First-principles data

1. rhombohedral LAO (R-3c), ε_[1-100] = -1.2%, uniaxial: PET-OMat-S (machine-learned potential) (remark: doubtful: the cells may differ in a second way, such as a distortion that only some of them made, so their differences needn't come from the stated change) phonon thermal conductivity perpendicular to the c-axis at 300 K 7.577 W/(m K), c-axis component of the lattice thermal conductivity tensor at 300 K 7.670 W/(m K) [lab value: unstrained LaAlO3 (R-3c): thermal conductivity 0.32 W/(cm K) (single crystal, substrate at superconducting YBCO bolometer operating temperature), thermal conductivity 11.5 W/(m K) (295 K, dc heated bar)]